PbTl₂Sc₆Y₃C₃ [C2/m, no. 12] by r²SCAN -> formation energy -0.71 eV/atom
Tm-Hg compound TmHg [Pm-3m, no. 221] by GGA-PBE -> formation energy -0.49 eV/atom
potassium sodium carbide (KNaC₂) [Pnma, no. 62] by r²SCAN -> formation energy 0.10 eV/atom
UBr₃Cl [Imm2, no. 44] by r2SCAN+rVV10 -> formation energy -1.75 eV/atom [experiment: UBr3Cl (phase not stated): formation enthalpy -220.1 kcal/mol, or -1.909 eV/atom (298 K, relative to gaseous Br2 or I2, inferred from tabulated entropies)]
ThBe₂B₂O₇ [Pmn2₁, no. 31] by r²SCAN -> formation energy -3.09 eV/atom
beryllium titanium oxide (BeTi₂O₄) [Fd-3m, no. 227] by GGA-PBE -> formation energy -2.77 eV/atom
potassium tantalum oxide (K₂Ta₂O₅) [P4₂/mmc, no. 131] by r²SCAN -> formation energy -2.58 eV/atom
NaCs₂AsO₄ [P2₁/m, no. 11] by r²SCAN -> formation energy -1.88 eV/atom
lead platinum iodide (Pb₆PtI₁₄) [P-1, no. 2] by rev-vdW-DF2 -> formation energy -0.52 eV/atom
Th2FeSb2 [Pn-3m] by r²SCAN -> formation energy -0.67 eV/atom
iridium beryllium boride (Ir₂BeB₂) [I4/mmm, no. 139] by r²SCAN -> formation energy -0.46 eV/atom
tetragonal BaTiO3 [P4mm] by r²SCAN -> formation energy -3.42 eV/atom [experiment: formation enthalpy -1660 kJ/mol (298 K, Barin's thermochemical tables)]
calcium titanium oxide (Ca₂TiO₄) [P2₁/c, no. 14] by r²SCAN -> formation energy -3.36 eV/atom
RbLaTi2O6 [Amm2] by r²SCAN -> formation energy -3.30 eV/atom
Cu-Al compound CuAl₃ [I4/mmm, no. 139] by PET-OMAD-S (machine-learned potential) -> formation energy -0.03 eV/atom
La2Ir9Be4Pb2 [P6/mmm] by r²SCAN -> formation energy -0.35 eV/atom